| crystal | space group | system | method | remark | energy of formation [eV/atom] | experiment |
|---|---|---|---|---|---|---|
| CuZn₂GaO₄ | P3̄m1 | - | r²SCAN | - | -1.54 | - |
| NOClF₂ | P2₁/m | - | r2SCAN+D4 | - | -0.52 | - |
| LaZn5 | P6/mmm | - | LAK | doubtful: it includes the strain energy of another functional's geometry | -0.32 | formation enthalpy = -188.4 kJ/mol (powder, 298 K, solution calorimetry in liquid tin) |
| KUWO6 | P4/nmm | - | r2SCAN+U | - | -2.73 | - |
| CsB(OH)4 | P4/n | no spin | r²SCAN | - | -1.64 | - |
| CaGeB₂O₆ | C2/c | - | r²SCAN | - | -2.50 | - |
| Li2NbF6 | P-31m | - | PBE | - | -2.99 | - |
| MoTc₂Si | Fm3̄m | - | r²SCAN | - | -0.31 | - |
| Re3O5Cl8 | C2 | - | r2SCAN+rVV10 | - | -1.21 | - |
| KSi2N3 | Cmc21 | - | HSE06 | - | -0.98 | - |
| CsGeI3 | R3m | - | r²SCAN | - | -0.94 | - |
| defect antifluorite Li₆CoO₄ | - | - | r²SCAN | - | -1.84 | - |
| VBr₄ (vanadium(IV) bromide) | P4̄3m | - | r2SCAN+U | - | -0.80 | - |
| LiNbMoO₆ | R3 | - | r²SCAN | - | -2.46 | - |
| PbHgSiSe₄ | I4̄ | - | PBE | - | -0.38 | - |
| CsLiO | I4/mmm | - | r2SCAN+U | - | -1.49 | - |